First-principles data

r2SCAN gives Mg4In in I4/m an energy above the hull (EAH) of 18 meV per atom, an atomization energy per atom of 1.92 eV atom⁻¹, a DOS at the Fermi level of 0.38 per eV per atom, a γ_bare of 4.45 mJ/(mol K²) and a crystal density of 3.14 g/cm^3.
r2SCAN predicts that FeNiPt2 in P4/mmm has an energy above the hull (EAH) of 0.0 meV per atom, an atomization energy per atom of 5.47 eV atom⁻¹, a DOS at the Fermi level of 0.54 per eV per atom, a γ_bare of 5.08 mJ/(mol K²), a crystal density of 15.49 g/cm^3 and a DFT+SOC formation energy of -0.292 eV atom⁻¹. When it is measured, the density is 15.39 g/cm³ (ferronickelplatinum).
PBEsol+DMFT gives Ba2Co5Ge4 in C2/m a γ of 32.74 mJ/(mol K²).
r2SCAN+rVV10 gives Mo3S4Te2 in P3m1 an energy above the hull (EAH) of 84 meV per atom, an atomization energy per atom of 4.60 eV atom⁻¹, a DOS at the Fermi level of 0.09 per eV per atom, a γ_bare of 1.80 mJ/(mol K²), a crystal density of 5.91 g/cm^3 and a DFT+SOC formation energy of -0.675 eV atom⁻¹.
PBEsol+DMFT gives S2Se2SnV in C2/m a γ of 23.010 mJ/(mol K²).
PBEsol+DMFT predicts that Co3PtNi2 in P2/m (+1.5% uniaxial strain along [010]) has a γ of 111.72 mJ/(mol K²).
PET-OMAD-S (machine-learned potential) gives Al4As3InP2 in Imm2 a frequency of the lowest Γ-point optical mode (negative values denote imaginary frequencies) of 50.09 cm^-1, a linear CTE α_avg (300 K) of 2.635 ppm/°C, a macroscopic Grüneisen parameter at 300 K of 0.348, a heat capacity at constant pressure (300 K) of 219.9 J/(mol K) and an entropy at 298.15 K of 286.8 J/(mol K).
r2SCAN gives Ti6PtSe2 in P-62m an energy above the hull (EAH) of 82 meV per atom, an atomization energy per atom of 5.14 eV atom⁻¹, a DOS at the Fermi level of 0.47 per eV per atom, a γ_bare of 9.90 mJ/(mol K²), a crystal density of 7.25 g/cm^3 and a DFT+SOC formation energy of -0.828 eV atom⁻¹.
r2SCAN gives CSe3Zr3 in P21/m an energy above the hull (EAH) of 21 meV per atom, an atomization energy per atom of 6.06 eV atom⁻¹, a DOS at the Fermi level of 0.24 per eV per atom, a γ_bare of 3.92 mJ/(mol K²) and a crystal density of 6.18 g/cm^3.
r2SCAN gives CoCu2La8 in C2/m an energy above the hull (EAH) of 53 meV per atom, an atomization energy per atom of 4.03 eV atom⁻¹, a DOS at the Fermi level of 0.98 per eV per atom, a γ_bare of 25.5 mJ/(mol K²) and a crystal density of 6.26 g/cm^3.
r2SCAN predicts that AgScZr2 in Pmma has an energy above the hull (EAH) of 44 meV per atom, an atomization energy per atom of 4.66 eV atom⁻¹, a DOS at the Fermi level of 0.78 per eV per atom, a γ_bare of 7.36 mJ/(mol K²) and a crystal density of 6.38 g/cm^3.
r2SCAN predicts that Ni2PdTe4 in Fd-3m has an energy above the hull (EAH) of 0.0 meV per atom, an atomization energy per atom of 3.48 eV atom⁻¹, a DOS at the Fermi level of 0.51 per eV per atom, a γ_bare of 8.47 mJ/(mol K²), a crystal density of 7.58 g/cm^3 and a DFT+SOC formation energy of -0.261 eV atom⁻¹.
r2SCAN+U gives SrMgVF6 in P-31c a vibrational entropy at 50 K of 17.1 J/(mol K), a vibrational entropy at 100 K of 59.4 J/(mol K), a vibrational entropy at 200 K of 146.7 J/(mol K), a vibrational entropy at 298 K of 217.8 J/(mol K), a vibrational entropy at 600 K of 360.9 J/(mol K) and a vibrational entropy at 1000 K of 472.5 J/(mol K).
r2SCAN predicts that Zn-substituted AuSn4 (6 of 16 Sn sites) (remark: it fails the test of stability) has a relative formation volume of 7.42 %, an energy of formation ΔEf of -0.0604 eV/atom and an energy relative to the lowest-energy decomposition products of 0.063 eV/atom.
PBEsol predicts that OPt4S3 in I-42m has a linear CTE α_avg (300 K) of 4.017 ppm/°C, a macroscopic Grüneisen parameter at 300 K of 0.822, a heat capacity at constant pressure (300 K) of 169.52 J/(mol K) and an entropy at 298.15 K of 217.60 J/(mol K).
PBEsol+DMFT predicts that AsO2Ti3 in P-3m1 (fixed Ti3PO2 cell) has a γ of 17.364 mJ/(mol K²).
r2SCAN gives Al7CaCuLa in P4mm an energy above the hull (EAH) of 3 meV per atom, an atomization energy per atom of 3.88 eV atom⁻¹, a DOS at the Fermi level of 0.25 per eV per atom, a γ_bare of 5.9 mJ/(mol K²) and a crystal density of 3.57 g/cm^3.
r2SCAN gives BaEuAg2 in Pmn21 an energy above the hull (EAH) of 15 meV per atom, an atomization energy per atom of 2.76 eV atom⁻¹, a DOS at the Fermi level of 0.65 per eV per atom, a γ_bare of 6.08 mJ/(mol K²) and a crystal density of 6.48 g/cm^3.
PBEsol+DMFT gives RuSn8 in P-62m a γ of 13.860 mJ/(mol K²).
r2SCAN gives AuCaRhSi2 in I-4m2 an energy above the hull (EAH) of 100 meV per atom, an atomization energy per atom of 4.74 eV atom⁻¹, a DOS at the Fermi level of 0.57 per eV per atom, a γ_bare of 6.70 mJ/(mol K²), a crystal density of 7.49 g/cm^3 and a DFT+SOC formation energy of -0.700 eV atom⁻¹.
r2SCAN+rVV10 predicts that BiBrCdSe2 in Pnma has a vibrational entropy at 50 K of 44.0 J/(mol K), a vibrational entropy at 100 K of 102.0 J/(mol K), a vibrational entropy at 200 K of 178.5 J/(mol K), a vibrational entropy at 298 K of 226.5 J/(mol K), a vibrational entropy at 600 K of 312.5 J/(mol K) and a vibrational entropy at 1000 K of 376.0 J/(mol K).
r2SCAN predicts that CuIn3Mg3Rh2 in P-62m has an energy above the hull (EAH) of 77 meV per atom, an atomization energy per atom of 3.32 eV atom⁻¹, a DOS at the Fermi level of 0.37 per eV per atom, a γ_bare of 7.92 mJ/(mol K²) and a crystal density of 7.13 g/cm^3.
r2SCAN predicts that PPd7 in Aea2 has an energy above the hull (EAH) of 64 meV per atom, an atomization energy per atom of 4.24 eV atom⁻¹, a DOS at the Fermi level of 0.52 per eV per atom, a γ_bare of 9.84 mJ/(mol K²) and a crystal density of 10.81 g/cm^3.
PBEsol+DMFT gives La2RhSe in P4/mmm a γ of 7.612 mJ/(mol K²).
PBEsol+DMFT predicts that Cd4Cu2OS5 in C2/m (at 10 gigapascals) has a γ of 3.14 mJ/(mol K²).
PBEsol gives pilsenite (Bi4Te3) a frequency of the lowest Γ-point optical mode (negative values denote imaginary frequencies) of 28.94 cm^-1, a linear CTE α_avg (300 K) of 13.23 ppm/°C, a macroscopic Grüneisen parameter at 300 K of 1.319, a heat capacity at constant pressure (300 K) of 175.00 J/(mol K) and an entropy at 298.15 K of 364.35 J/(mol K). Measurements on it find a standard entropy of 385.2 J/(mol K) (powder, 298 K, EMF of concentration cells).
r2SCAN predicts that Ni4PdPt5 in Pmmm has an energy above the hull (EAH) of 21 meV per atom, an atomization energy per atom of 5.22 eV atom⁻¹, a DOS at the Fermi level of 0.90 per eV per atom, a γ_bare of 21.3 mJ/(mol K²), a crystal density of 16.11 g/cm^3 and a DFT+SOC formation energy of -0.097 eV atom⁻¹.
r2SCAN gives ClCu3O8Se2Y in Pmmn a constant-volume heat capacity at 50 K of 69 J/(mol K), a constant-volume heat capacity at 100 K of 147 J/(mol K), a constant-volume heat capacity at 200 K of 242 J/(mol K), a constant-volume heat capacity at 298 K of 292 J/(mol K), a constant-volume heat capacity at 600 K of 348 J/(mol K) and a constant-volume heat capacity at 1000 K of 364 J/(mol K).
r2SCAN+U predicts that cobalt(III) phosphate (CoPO4) in C2221 has a constant-volume heat capacity at 50 K of 23.4 J/(mol K), a constant-volume heat capacity at 100 K of 45.0 J/(mol K), a constant-volume heat capacity at 200 K of 77.4 J/(mol K), a constant-volume heat capacity at 298 K of 98.4 J/(mol K), a constant-volume heat capacity at 600 K of 129.6 J/(mol K) and a constant-volume heat capacity at 1000 K of 141.6 J/(mol K).
PBEsol+DMFT predicts that CrTa3 in Pm-3n (fixed Mo3Cr cell) has a γ of 20.268 mJ/(mol K²).
r2SCAN predicts that HfNb2C2 in Immm has an energy above the hull (EAH) of 45 meV per atom, an atomization energy per atom of 7.63 eV atom⁻¹, a DOS at the Fermi level of 0.27 per eV per atom, a γ_bare of 3.20 mJ/(mol K²), a crystal density of 9.28 g/cm^3 and a DFT+SOC formation energy of -0.745 eV atom⁻¹.
PBEsol+DMFT predicts that CoPtCu10 in C2/m has a γ of 52.49 mJ/(mol K²).